compound; symmetry; case; measured; theory; orientation-averaged linear thermal expansion coefficient α_L(300 K) [10⁻⁶/K]; average Grüneisen parameter at room temperature; C_P(T = 300 K) [J/(mol K)]; S(298.15 K) [J/(mol K)]
cubic BAs; F-43m, No. 216; -; linear thermal expansion coefficient 3.85 10⁻⁶/K (cubic, X-ray diffraction), Grüneisen parameter 0.82 (295 K, from measured expansion), heat capacity 34 J/(mol K) (zincblende, 300 K), standard entropy 31.5 J/(mol K) (298 K); PET-OMAD-S (machine-learned potential); 3.966; 0.754; 34.82; 32.98
ordered Zn0.25Hg0.75Se; P-43m, No. 215; -; -; DFT-PBEsol; 4.412; 0.490; 48.36; 92.96
B6 Hf1 V2; R-3m, No. 166; -; -; DFT-PBEsol; 5.720; 1.526; 143.10; 109.89
CsCl-type RuAl; -; pressurized to 12 GPa; -; DFT (LDA); 5.970; 1.735; 44.44; 46.44